Task: estimate the r2SCAN result for Mg4PdBi (space group C2/c).
Answer: density of states within about 0.4 eV of the Fermi energy 0.317 states/eV per atom

Task: estimate the r2SCAN+SOC result for hafnium at the zirconium position (site 3 of 3) in WTaZr<sub>3</sub>C<sub>5</sub> (space group R3m) (1/12 substitution).
Answer: density of states within about 0.4 eV of the Fermi energy 0.208 states/eV per atom

Q: What does r2SCAN give for zinc at the manganese position in B2 MnNi (25% Zn substitution)?
A: The density of states within about 0.4 eV of the Fermi energy is 0.410 states/eV per atom, the spin polarization near the Fermi level is -20.84 %, the total magnetic moment per cell is 14.34 μB and the maximum spin magnetic moment on a single atom is 3.735 μB.

Task: estimate the BEEF-vdW result for W3Cr2N5 (space group P-6m2).
Answer: density of states within about 0.4 eV of the Fermi energy 0.746 states/eV per atom

Task: estimate the HSE06 result for Al<sub>4</sub>ZnCu<sub>3</sub>La<sub>2</sub> (space group P-4m2).
Answer: density of states within about 0.4 eV of the Fermi energy 0.460 states/eV per atom

Q: What does r2SCAN+SOC give for BiAu<sub>2</sub>AgBa<sub>4</sub> (space group R-3m)?
A: The density of states within about 0.4 eV of the Fermi energy is 0.549 states/eV per atom.

Task: estimate the r2SCAN+SOC result for Mg2Ge2P3As (space group Amm2) (P1 order with 50% unlike pairs).
Answer: density of states within about 0.4 eV of the Fermi energy 0.172 states/eV per atom

Task: estimate the rMS-RPBEl result for ZrHf<sub>3</sub>Se<sub>3</sub>Te<sub>5</sub> (space group P3m1) (under 3 GPa).
Answer: density of states within about 0.4 eV of the Fermi energy 0.252 states/eV per atom

Task: estimate the PBEsol result for a neutral W-on-Ir antisite (site 3 of 3) in WIr2Co (space group Amm2) (32-atom cell).
Answer: density of states within about 0.4 eV of the Fermi energy 0.710 states/eV per atom, spin polarization near the Fermi level 0.35 % and maximum spin magnetic moment on a single atom 0.499 μB

Task: estimate the PBEsol result for Bi<sub>3</sub>Ba<sub>6</sub>N<sub>2</sub> (space group I4/mmm) (uniaxial [110] strain of -2%).
Answer: density of states within about 0.4 eV of the Fermi energy 1.108 states/eV per atom, energy difference ΔE with respect to the unstrained lattice 1.907 meV/atom and applied uniaxial stress (σ > 0 for tension) -0.913 GPa

Task: estimate the BEEF-vdW result for Pt substituting for Cu in AgCu2Ga2 (space group P4/mbm) (1 in 12).
Answer: density of states within about 0.4 eV of the Fermi energy 0.227 states/eV per atom

Q: What does HSEsol give for Zn<sub>2</sub>Ag<sub>4</sub>Ba<sub>2</sub>SiGe (space group Pmn2<sub>1</sub>) (2/2 SL)?
A: The density of states within about 0.4 eV of the Fermi energy is 0.286 states/eV per atom.

Task: estimate the LDA result for L10 FeNi (space group P4/mmm).
Answer: density of states within about 0.4 eV of the Fermi energy 0.978 states/eV per atom, spin polarization near the Fermi level -3.53 %, maximum spin magnetic moment on a single atom 2.364 μB, spin-orbit-induced magnetic anisotropy energy (positive for an easy axis) 0.063 meV/atom, magnetocrystalline anisotropy energy density (positive for an easy axis) 0.981 MJ/m³ and orbital moment of the most magnetic element 0.048 μB
Experimentally, FeNi (L1_0, P4/mmm) has a magnetic anisotropy constant of 1.3 MJ/m³ (uniaxial Ku, partially ordered, order parameter 0.4). Experimentally, FeNi (alloy, Fm-3m) has an ordered moment of 2.6 μB (for Fe, neutron diffuse scattering).

Q: What does LDA give for GaInSc<sub>2</sub>Sr<sub>2</sub> (space group Imma)?
A: The density of states within about 0.4 eV of the Fermi energy is 0.730 states/eV per atom.

Q: What does mBEEF give for Pt5Ni2Si2Ge2 (space group P3m1)?
A: The density of states within about 0.4 eV of the Fermi energy is 0.354 states/eV per atom.

Q: What does HSE12s give for cadmium at the ruthenium position (site 2 of 2) in Ru<sub>2</sub>Si (space group Pnma) (1/16 substitution)?
A: The density of states within about 0.4 eV of the Fermi energy is 0.449 states/eV per atom.

Task: estimate the HSE06 result for Nb6Mo5Rh (space group Immm).
Answer: density of states within about 0.4 eV of the Fermi energy 0.466 states/eV per atom

Q: What does LDA give for bismuth at the germanium position in MoTiSiGe (space group Pmm2) (1/8 substitution)?
A: The density of states within about 0.4 eV of the Fermi energy is 0.697 states/eV per atom.

Task: estimate the PBEsol result for InCr<sub>5</sub>V<sub>6</sub> (space group Immm) (remark: doubtful: the average over energy may be far from the value at the Fermi level itself, and can even change the other way).
Answer: density of states within about 0.4 eV of the Fermi energy 0.902 states/eV per atom

Q: What does HSE06 give for Al<sub>2</sub>TiCd (space group P4/mmm)?
A: The density of states within about 0.4 eV of the Fermi energy is 0.278 states/eV per atom, the Hill-averaged shear modulus G<sub>H</sub> is 69.64 GPa, the modulus of elasticity (Hill average) is 171.0 GPa, the elastic stiffness constant C<sub>11</sub> is 199.0 GPa, the elastic stiffness constant C<sub>12</sub> is 65.02 GPa and the elastic stiffness constant C<sub>13</sub> is 55.24 GPa.

Q: What does r2SCAN+SOC give for VIr2Co (space group P4/mmm)?
A: The density of states within about 0.4 eV of the Fermi energy is 0.633 states/eV per atom.

Task: estimate the HSEsol result for a neutral vacancy on the carbon sublattice (next to 3 Nb and 3 Ta) in NbTaTi<sub>2</sub>C<sub>2</sub> (space group P3m1) (supercell of 48 atoms).
Answer: density of states within about 0.4 eV of the Fermi energy 0.518 states/eV per atom

Task: estimate the r2SCAN result for TiHfSi (space group P31m).
Answer: density of states within about 0.4 eV of the Fermi energy 0.569 states/eV per atom

Q: What does LDA give for Mo<sub>3</sub>VSe<sub>7</sub>Te (space group P3m1)?
A: The density of states within about 0.4 eV of the Fermi energy is 0.293 states/eV per atom.

Task: estimate the r2SCAN result for AlCe<sub>3</sub>N (space group Pm-3m).
Answer: density of states within about 0.4 eV of the Fermi energy 1.476 states/eV per atom, spin polarization near the Fermi level 55.65 % and maximum spin magnetic moment on a single atom 0.780 μB

Q: What does r2SCAN give for Ba2PbRuO6 (space group I4/m)?
A: The density of states within about 0.4 eV of the Fermi energy is 0.138 states/eV per atom, the spin polarization near the Fermi level is 2.64 % and the maximum spin magnetic moment on a single atom is 1.839 μB.

Task: estimate the HSE06 result for Co<sub>2</sub>Ta<sub>2</sub>GeSi (space group Pmc2<sub>1</sub>).
Answer: density of states within about 0.4 eV of the Fermi energy 0.224 states/eV per atom

Q: What does BLYP give for Cr<sub>4</sub>BC (space group P4/nbm) (1/1 SL)?
A: The density of states within about 0.4 eV of the Fermi energy is 0.844 states/eV per atom.

Q: What does rev-vdW-DF2 give for Al2SbAs (space group P4/mmm)?
A: The density of states within about 0.4 eV of the Fermi energy is 0.463 states/eV per atom and the maximum phonon frequency at Γ (simulation cell) is 269.3 1/cm.

Task: estimate the r2SCAN result for a neutral zirconium-on-indium antisite (site 1 of 2) in InZr<sub>3</sub> (space group P6<sub>3</sub>/mmc) (supercell of 32 atoms) (remark: doubtful: the average over energy may be far from the value at the Fermi level itself, and can even change the other way).
Answer: density of states within about 0.4 eV of the Fermi energy 0.950 states/eV per atom

Task: estimate the r2SCAN result for Pb<sub>2</sub>AgMgLa<sub>4</sub> (space group P4/mmm) (3/3 SL).
Answer: density of states within about 0.4 eV of the Fermi energy 0.829 states/eV per atom

Q: What does r2SCAN give for ordered In<sub>2</sub>Te<sub>0.5</sub>S<sub>0.5</sub> (space group Amm2)?
A: The density of states within about 0.4 eV of the Fermi energy is 0.305 states/eV per atom.